## tetragonal TiSiO4 (titanium orthosilicate) (I-4m2, #119)
DFT (LDA) results
computed lowest direct bandgap: 2.443 eV

## rock-salt NaCl (Fm-3m), +2.25% biaxial strain in the (110) plane, other dimensions held
GW (G₀W₀@PBE) results
computed lowest direct bandgap: 7.821 eV
measured: unstrained NaCl (rock-salt, Fm-3m): band gap = 8.5 eV (approximate)

## orthorhombic Ge3SeSn2Te4 (Imm2, #44)
GW (G₀W₀@r²SCAN) results
remark: doubtful: the gap is so narrow that the bands may be crossed or inverted
computed lowest direct bandgap: 0.355 eV

## trigonal RbScSe2 (P-3m1, #164)
hybrid DFT (HSE06) results
computed lowest direct bandgap: 2.696 eV

## B1 quicklime, +1.5% uniaxial strain along [110]
GLLB-SC results
computed lowest direct bandgap: 7.577 eV
measured: unstrained CaO (NaCl structure, Fm-3m): smallest direct gap = 6.88 eV (2 K, at X)

## tetragonal AlGaSe5 (I-4, #82), at 2 GPa
hybrid DFT (HSE06) results
computed lowest direct bandgap: 2.474 eV

## In2PAs (Pca21), (100) surface, 3.6 Å film
DFT-PBEsol results
computed lowest direct bandgap: 1.899 eV

## trigonal Ag3C6CdKN6 (P312, #149)
hybrid DFT (HSE06) results
computed lowest direct bandgap: 3.966 eV

## monoclinic Mo3S2Se3Te (Cm, #8), nanosheet, 2 layers
rVV10 results
computed lowest direct bandgap: 0.702 eV

## orthorhombic LiO2 (lithium superoxide) (Pbca, #61), (001) face, 7.4 Å film
DFT-PBEsol results
computed lowest direct bandgap: 0.458 eV

## wurtzite BP (P63mc), +0.8% uniaxial strain along [11-20]
CAM-B3LYP results
computed lowest direct bandgap: 6.553 eV
strain energy: 0.900 meV/atom
uniaxial stress σ (positive in tension): 3.423 GPa
measured: BP (F-43m): smallest direct gap = 4.25 eV (film, photo- and electroreflectance)

## monoclinic As2In5P2Sb (C2, #5)
TASK results
computed lowest direct bandgap: 0.852 eV